DFT results

At the DFT-r2SCAN level, ZnGaPS in R3m shows an aa component of the lattice thermal conductivity tensor at 300 K (BTE with r2SCAN force constants) of 30.34 W m-1 K-1, a r2SCAN lattice thermal conductivity κ_L in the b direction at 300 K from the phonon Boltzmann equation of 30.34 W m-1 K-1, a c-axis κ_lat at 300 K from first-principles Boltzmann transport (r²SCAN) of 33.00 W m-1 K-1, a phonon MFP at 50% of cumulative κ_L at 300 K from the Boltzmann transport equation with r2SCAN of 411.1 nm, a lattice contribution to the thermal conductivity at 300 K (directional average, single isotope per element, r2SCAN + BTE) of 32.65 W m-1 K-1 and a four-phonon scattering rate of heat-carrying phonons normalized to their total rate at 300 K (Boltzmann equation, r2SCAN functional) of 10.2 %. According to DFT-r2SCAN, B-Gd2O3 (remark: without scattering by spins) has an aa component of the lattice thermal conductivity tensor at 300 K (BTE with r2SCAN force constants) of 3.03 W m-1 K-1, a r2SCAN lattice thermal conductivity κ_L in the b direction at 300 K from the phonon Boltzmann equation of 3.20 W m-1 K-1, a c-axis κ_lat at 300 K from first-principles Boltzmann transport (r²SCAN) of 2.44 W m-1 K-1, a lattice contribution to the thermal conductivity at 300 K (directional average, single isotope per element, r2SCAN + BTE) of 2.90 W m-1 K-1 and a lattice contribution to the thermal conductivity at 300 K, maximized over direction (Boltzmann equation, r2SCAN functional) of 3.20 W m-1 K-1. Measurements on Gd2O3 (Ia-3) find a thermal conductivity of 0.1 W/(cm K), or 10 W/(m K). At the DFT-r2SCAN level, Tl2AgGa3Al4S12 in P21, no. 4 shows an aa component of the lattice thermal conductivity tensor at 300 K (BTE with r2SCAN force constants) of 0.40 W m-1 K-1, a r2SCAN lattice thermal conductivity κ_L in the b direction at 300 K from the phonon Boltzmann equation of 0.51 W m-1 K-1, a c-axis κ_lat at 300 K from first-principles Boltzmann transport (r²SCAN) of 0.37 W m-1 K-1, a phonon MFP at 50% of cumulative κ_L at 300 K from the Boltzmann transport equation with r2SCAN of 1.9 nm, a lattice contribution to the thermal conductivity at 300 K (directional average, single isotope per element, r2SCAN + BTE) of 0.43 W m-1 K-1 and a four-phonon scattering rate of heat-carrying phonons normalized to their total rate at 300 K (Boltzmann equation, r2SCAN functional) of 17.0 %. According to r²SCAN+rVV10, La2ZrSe5 in Pnma, no. 62 has an aa component of the lattice thermal conductivity tensor at 300 K (BTE with r2SCAN force constants) of 1.17 W m-1 K-1, a r2SCAN lattice thermal conductivity κ_L in the b direction at 300 K from the phonon Boltzmann equation of 1.99 W m-1 K-1, a c-axis κ_lat at 300 K from first-principles Boltzmann transport (r²SCAN) of 1.72 W m-1 K-1, a phonon MFP at 50% of cumulative κ_L at 300 K from the Boltzmann transport equation with r2SCAN of 17.9 nm, a lattice contribution to the thermal conductivity at 300 K (directional average, single isotope per element, r2SCAN + BTE) of 1.65 W m-1 K-1 and a four-phonon scattering rate of heat-carrying phonons normalized to their total rate at 300 K (Boltzmann equation, r2SCAN functional) of 11.0 %. According to DFT-r2SCAN, ZnCo2O4 in P4122, no. 91 (remark: without scattering by spins) has an aa component of the lattice thermal conductivity tensor at 300 K (BTE with r2SCAN force constants) of 15.02 W m-1 K-1, a r2SCAN lattice thermal conductivity κ_L in the b direction at 300 K from the phonon Boltzmann equation of 15.02 W m-1 K-1, a c-axis κ_lat at 300 K from first-principles Boltzmann transport (r²SCAN) of 16.33 W m-1 K-1, a lattice contribution to the thermal conductivity at 300 K (directional average, single isotope per element, r2SCAN + BTE) of 15.63 W m-1 K-1 and a lattice contribution to the thermal conductivity at 300 K, maximized over direction (Boltzmann equation, r2SCAN functional) of 16.33 W m-1 K-1. At the DFT-r2SCAN level, BiInO4 in P21/c, no. 14 shows an aa component of the lattice thermal conductivity tensor at 300 K (BTE with r2SCAN force constants) of 13.28 W m-1 K-1, a r2SCAN lattice thermal conductivity κ_L in the b direction at 300 K from the phonon Boltzmann equation of 12.78 W m-1 K-1, a c-axis κ_lat at 300 K from first-principles Boltzmann transport (r²SCAN) of 15.29 W m-1 K-1, a phonon MFP at 50% of cumulative κ_L at 300 K from the Boltzmann transport equation with r2SCAN of 47.1 nm, a lattice contribution to the thermal conductivity at 300 K (directional average, single isotope per element, r2SCAN + BTE) of 14.21 W m-1 K-1 and a four-phonon scattering rate of heat-carrying phonons normalized to their total rate at 300 K (Boltzmann equation, r2SCAN functional) of 7.6 %. At the DFT-r2SCAN level, PmTiO3Cl in C2/m shows an aa component of the lattice thermal conductivity tensor at 300 K (BTE with r2SCAN force constants) of 1.70 W m-1 K-1, a r2SCAN lattice thermal conductivity κ_L in the b direction at 300 K from the phonon Boltzmann equation of 3.18 W m-1 K-1, a c-axis κ_lat at 300 K from first-principles Boltzmann transport (r²SCAN) of 1.09 W m-1 K-1, a phonon MFP at 50% of cumulative κ_L at 300 K from the Boltzmann transport equation with r2SCAN of 5.1 nm, a lattice contribution to the thermal conductivity at 300 K (directional average, single isotope per element, r2SCAN + BTE) of 1.97 W m-1 K-1 and a four-phonon scattering rate of heat-carrying phonons normalized to their total rate at 300 K (Boltzmann equation, r2SCAN functional) of 16.9 %. At the r²SCAN+rVV10 level, HgGa4Sb4Te in R3m, no. 160 shows an aa component of the lattice thermal conductivity tensor at 300 K (BTE with r2SCAN force constants) of 4.17 W m-1 K-1, a r2SCAN lattice thermal conductivity κ_L in the b direction at 300 K from the phonon Boltzmann equation of 4.17 W m-1 K-1, a c-axis κ_lat at 300 K from first-principles Boltzmann transport (r²SCAN) of 1.02 W m-1 K-1, a phonon MFP at 50% of cumulative κ_L at 300 K from the Boltzmann transport equation with r2SCAN of 24.1 nm, a lattice contribution to the thermal conductivity at 300 K (directional average, single isotope per element, r2SCAN + BTE) of 3.17 W m-1 K-1 and a four-phonon scattering rate of heat-carrying phonons normalized to their total rate at 300 K (Boltzmann equation, r2SCAN functional) of 25.0 %. According to r²SCAN+rVV10, CsSrAsSe4 in P21, no. 4 has an aa component of the lattice thermal conductivity tensor at 300 K (BTE with r2SCAN force constants) of 0.44 W m-1 K-1, a r2SCAN lattice thermal conductivity κ_L in the b direction at 300 K from the phonon Boltzmann equation of 0.64 W m-1 K-1, a c-axis κ_lat at 300 K from first-principles Boltzmann transport (r²SCAN) of 0.43 W m-1 K-1, a phonon MFP at 50% of cumulative κ_L at 300 K from the Boltzmann transport equation with r2SCAN of 11.2 nm, a lattice contribution to the thermal conductivity at 300 K (directional average, single isotope per element, r2SCAN + BTE) of 0.50 W m-1 K-1 and a four-phonon scattering rate of heat-carrying phonons normalized to their total rate at 300 K (Boltzmann equation, r2SCAN functional) of 11.1 %. According to r²SCAN+rVV10, BS in C2/m, no. 12 has an aa component of the lattice thermal conductivity tensor at 300 K (BTE with r2SCAN force constants) of 28.65 W m-1 K-1, a r2SCAN lattice thermal conductivity κ_L in the b direction at 300 K from the phonon Boltzmann equation of 204.04 W m-1 K-1, a c-axis κ_lat at 300 K from first-principles Boltzmann transport (r²SCAN) of 50.21 W m-1 K-1, a phonon MFP at 50% of cumulative κ_L at 300 K from the Boltzmann transport equation with r2SCAN of 237.2 nm, a lattice contribution to the thermal conductivity at 300 K (directional average, single isotope per element, r2SCAN + BTE) of 113.14 W m-1 K-1 and a four-phonon scattering rate of heat-carrying phonons normalized to their total rate at 300 K (Boltzmann equation, r2SCAN functional) of 1.8 %. According to r²SCAN+rVV10, normal spinel MgAl2O4 has an aa component of the lattice thermal conductivity tensor at 300 K (BTE with r2SCAN force constants) of 37.03 W m-1 K-1, a r2SCAN lattice thermal conductivity κ_L in the b direction at 300 K from the phonon Boltzmann equation of 37.03 W m-1 K-1, a c-axis κ_lat at 300 K from first-principles Boltzmann transport (r²SCAN) of 37.03 W m-1 K-1, a phonon MFP at 50% of cumulative κ_L at 300 K from the Boltzmann transport equation with r2SCAN of 91.5 nm, a lattice contribution to the thermal conductivity at 300 K (directional average, single isotope per element, r2SCAN + BTE) of 37.61 W m-1 K-1 and a four-phonon scattering rate of heat-carrying phonons normalized to their total rate at 300 K (Boltzmann equation, r2SCAN functional) of 2.6 %. Measurements on it find a thermal conductivity of 15.1 W/(m K) (spinel, ceramic) and a thermal conductivity of 19 W/(m K) (295 K). According to r²SCAN+rVV10, ordered Sr0.75Ca0.25O in Cmmm, no. 65 has an aa component of the lattice thermal conductivity tensor at 300 K (BTE with r2SCAN force constants) of 8.23 W m-1 K-1, a r2SCAN lattice thermal conductivity κ_L in the b direction at 300 K from the phonon Boltzmann equation of 7.38 W m-1 K-1, a c-axis κ_lat at 300 K from first-principles Boltzmann transport (r²SCAN) of 8.58 W m-1 K-1, a phonon MFP at 50% of cumulative κ_L at 300 K from the Boltzmann transport equation with r2SCAN of 70.9 nm, a lattice contribution to the thermal conductivity at 300 K (directional average, single isotope per element, r2SCAN + BTE) of 8.09 W m-1 K-1 and a four-phonon scattering rate of heat-carrying phonons normalized to their total rate at 300 K (Boltzmann equation, r2SCAN functional) of 8.5 %. At the DFT-r2SCAN level, Cu2CdGeSeS3 in Cm shows an aa component of the lattice thermal conductivity tensor at 300 K (BTE with r2SCAN force constants) of 4.82 W m-1 K-1, a r2SCAN lattice thermal conductivity κ_L in the b direction at 300 K from the phonon Boltzmann equation of 4.47 W m-1 K-1, a c-axis κ_lat at 300 K from first-principles Boltzmann transport (r²SCAN) of 3.93 W m-1 K-1, a phonon MFP at 50% of cumulative κ_L at 300 K from the Boltzmann transport equation with r2SCAN of 130.8 nm, a lattice contribution to the thermal conductivity at 300 K (directional average, single isotope per element, r2SCAN + BTE) of 4.25 W m-1 K-1 and a four-phonon scattering rate of heat-carrying phonons normalized to their total rate at 300 K (Boltzmann equation, r2SCAN functional) of 15.1 %. At the r²SCAN+rVV10 level, GaGeI in Cmcm, no. 63 shows an aa component of the lattice thermal conductivity tensor at 300 K (BTE with r2SCAN force constants) of 10.07 W m-1 K-1, a r2SCAN lattice thermal conductivity κ_L in the b direction at 300 K from the phonon Boltzmann equation of 0.75 W m-1 K-1, a c-axis κ_lat at 300 K from first-principles Boltzmann transport (r²SCAN) of 6.07 W m-1 K-1, a phonon MFP at 50% of cumulative κ_L at 300 K from the Boltzmann transport equation with r2SCAN of 28.4 nm, a lattice contribution to the thermal conductivity at 300 K (directional average, single isotope per element, r2SCAN + BTE) of 5.73 W m-1 K-1 and a four-phonon scattering rate of heat-carrying phonons normalized to their total rate at 300 K (Boltzmann equation, r2SCAN functional) of 19.4 %. According to r²SCAN+rVV10, Ga2Te2Se in Cc, no. 9 has an aa component of the lattice thermal conductivity tensor at 300 K (BTE with r2SCAN force constants) of 4.18 W m-1 K-1, a r2SCAN lattice thermal conductivity κ_L in the b direction at 300 K from the phonon Boltzmann equation of 3.05 W m-1 K-1, a c-axis κ_lat at 300 K from first-principles Boltzmann transport (r²SCAN) of 4.67 W m-1 K-1, a phonon MFP at 50% of cumulative κ_L at 300 K from the Boltzmann transport equation with r2SCAN of 69.4 nm, a lattice contribution to the thermal conductivity at 300 K (directional average, single isotope per element, r2SCAN + BTE) of 3.90 W m-1 K-1 and a four-phonon scattering rate of heat-carrying phonons normalized to their total rate at 300 K (Boltzmann equation, r2SCAN functional) of 11.6 %. At the DFT-r2SCAN level, Sr6CaSn(BO3)6 in R-3 shows an aa component of the lattice thermal conductivity tensor at 300 K (BTE with r2SCAN force constants) of 1.57 W m-1 K-1, a r2SCAN lattice thermal conductivity κ_L in the b direction at 300 K from the phonon Boltzmann equation of 1.57 W m-1 K-1, a c-axis κ_lat at 300 K from first-principles Boltzmann transport (r²SCAN) of 1.90 W m-1 K-1, a phonon MFP at 50% of cumulative κ_L at 300 K from the Boltzmann transport equation with r2SCAN of 19.2 nm, a lattice contribution to the thermal conductivity at 300 K (directional average, single isotope per element, r2SCAN + BTE) of 1.69 W m-1 K-1 and a four-phonon scattering rate of heat-carrying phonons normalized to their total rate at 300 K (Boltzmann equation, r2SCAN functional) of 11.6 %. At the DFT-r2SCAN level, BaSnGeSbAs in R3m, no. 160 shows an aa component of the lattice thermal conductivity tensor at 300 K (BTE with r2SCAN force constants) of 2.60 W m-1 K-1, a r2SCAN lattice thermal conductivity κ_L in the b direction at 300 K from the phonon Boltzmann equation of 2.60 W m-1 K-1, a c-axis κ_lat at 300 K from first-principles Boltzmann transport (r²SCAN) of 1.19 W m-1 K-1, a phonon MFP at 50% of cumulative κ_L at 300 K from the Boltzmann transport equation with r2SCAN of 17.2 nm, a lattice contribution to the thermal conductivity at 300 K (directional average, single isotope per element, r2SCAN + BTE) of 2.15 W m-1 K-1 and a four-phonon scattering rate of heat-carrying phonons normalized to their total rate at 300 K (Boltzmann equation, r2SCAN functional) of 11.2 %. At the DFT-r2SCAN level, YAG (Y3Al5O12) in Ia-3d shows an aa component of the lattice thermal conductivity tensor at 300 K (BTE with r2SCAN force constants) of 9.63 W m-1 K-1, a r2SCAN lattice thermal conductivity κ_L in the b direction at 300 K from the phonon Boltzmann equation of 9.63 W m-1 K-1, a c-axis κ_lat at 300 K from first-principles Boltzmann transport (r²SCAN) of 9.63 W m-1 K-1, a phonon MFP at 50% of cumulative κ_L at 300 K from the Boltzmann transport equation with r2SCAN of 177.6 nm, a lattice contribution to the thermal conductivity at 300 K (directional average, single isotope per element, r2SCAN + BTE) of 9.69 W m-1 K-1 and a four-phonon scattering rate of heat-carrying phonons normalized to their total rate at 300 K (Boltzmann equation, r2SCAN functional) of 1.9 %. As measured, it has a thermal conductivity of 12.9 W/(m K) (300 K) and a thermal conductivity of 12.6 W/(m K) (298 K). At the DFT-r2SCAN level, Zn2SiO4-III shows an aa component of the lattice thermal conductivity tensor at 300 K (BTE with r2SCAN force constants) of 8.80 W m-1 K-1, a r2SCAN lattice thermal conductivity κ_L in the b direction at 300 K from the phonon Boltzmann equation of 12.74 W m-1 K-1, a c-axis κ_lat at 300 K from first-principles Boltzmann transport (r²SCAN) of 12.70 W m-1 K-1, a phonon MFP at 50% of cumulative κ_L at 300 K from the Boltzmann transport equation with r2SCAN of 112.5 nm, a lattice contribution to the thermal conductivity at 300 K (directional average, single isotope per element, r2SCAN + BTE) of 11.71 W m-1 K-1 and a four-phonon scattering rate of heat-carrying phonons normalized to their total rate at 300 K (Boltzmann equation, r2SCAN functional) of 9.0 %. At the DFT-r2SCAN level, BaNd2ZnS5 in I4/mcm, no. 140 shows an aa component of the lattice thermal conductivity tensor at 300 K (BTE with r2SCAN force constants) of 1.42 W m-1 K-1, a r2SCAN lattice thermal conductivity κ_L in the b direction at 300 K from the phonon Boltzmann equation of 1.42 W m-1 K-1, a c-axis κ_lat at 300 K from first-principles Boltzmann transport (r²SCAN) of 1.37 W m-1 K-1, a phonon MFP at 50% of cumulative κ_L at 300 K from the Boltzmann transport equation with r2SCAN of 19.1 nm, a lattice contribution to the thermal conductivity at 300 K (directional average, single isotope per element, r2SCAN + BTE) of 1.41 W m-1 K-1 and a four-phonon scattering rate of heat-carrying phonons normalized to their total rate at 300 K (Boltzmann equation, r2SCAN functional) of 9.0 %. At the r²SCAN+rVV10 level, CuMg2GaSe4 in I-42m, no. 121 shows an aa component of the lattice thermal conductivity tensor at 300 K (BTE with r2SCAN force constants) of 6.23 W m-1 K-1, a r2SCAN lattice thermal conductivity κ_L in the b direction at 300 K from the phonon Boltzmann equation of 6.23 W m-1 K-1, a c-axis κ_lat at 300 K from first-principles Boltzmann transport (r²SCAN) of 5.58 W m-1 K-1, a phonon MFP at 50% of cumulative κ_L at 300 K from the Boltzmann transport equation with r2SCAN of 87.7 nm, a lattice contribution to the thermal conductivity at 300 K (directional average, single isotope per element, r2SCAN + BTE) of 6.13 W m-1 K-1 and a four-phonon scattering rate of heat-carrying phonons normalized to their total rate at 300 K (Boltzmann equation, r2SCAN functional) of 18.2 %. At the r²SCAN+rVV10 level, CdAlSbTe in R3m shows an aa component of the lattice thermal conductivity tensor at 300 K (BTE with r2SCAN force constants) of 9.03 W m-1 K-1, a r2SCAN lattice thermal conductivity κ_L in the b direction at 300 K from the phonon Boltzmann equation of 9.03 W m-1 K-1, a c-axis κ_lat at 300 K from first-principles Boltzmann transport (r²SCAN) of 6.55 W m-1 K-1, a phonon MFP at 50% of cumulative κ_L at 300 K from the Boltzmann transport equation with r2SCAN of 54.0 nm, a lattice contribution to the thermal conductivity at 300 K (directional average, single isotope per element, r2SCAN + BTE) of 8.36 W m-1 K-1 and a four-phonon scattering rate of heat-carrying phonons normalized to their total rate at 300 K (Boltzmann equation, r2SCAN functional) of 21.4 %. At the r²SCAN+rVV10 level, Si2TeS2 in Cc, no. 9 shows an aa component of the lattice thermal conductivity tensor at 300 K (BTE with r2SCAN force constants) of 1.09 W m-1 K-1, a r2SCAN lattice thermal conductivity κ_L in the b direction at 300 K from the phonon Boltzmann equation of 1.09 W m-1 K-1, a c-axis κ_lat at 300 K from first-principles Boltzmann transport (r²SCAN) of 1.22 W m-1 K-1, a phonon MFP at 50% of cumulative κ_L at 300 K from the Boltzmann transport equation with r2SCAN of 16.1 nm, a lattice contribution to the thermal conductivity at 300 K (directional average, single isotope per element, r2SCAN + BTE) of 1.07 W m-1 K-1 and a four-phonon scattering rate of heat-carrying phonons normalized to their total rate at 300 K (Boltzmann equation, r2SCAN functional) of 13.7 %. At the DFT-r2SCAN level, ordered In0.5Al0.5Se in I4/mcm, no. 140 (remark: without scattering by electrons) shows an aa component of the lattice thermal conductivity tensor at 300 K (BTE with r2SCAN force constants) of 0.63 W m-1 K-1, a r2SCAN lattice thermal conductivity κ_L in the b direction at 300 K from the phonon Boltzmann equation of 0.63 W m-1 K-1, a c-axis κ_lat at 300 K from first-principles Boltzmann transport (r²SCAN) of 4.52 W m-1 K-1, a lattice contribution to the thermal conductivity at 300 K (directional average, single isotope per element, r2SCAN + BTE) of 1.94 W m-1 K-1 and a lattice contribution to the thermal conductivity at 300 K, maximized over direction (Boltzmann equation, r2SCAN functional) of 4.52 W m-1 K-1.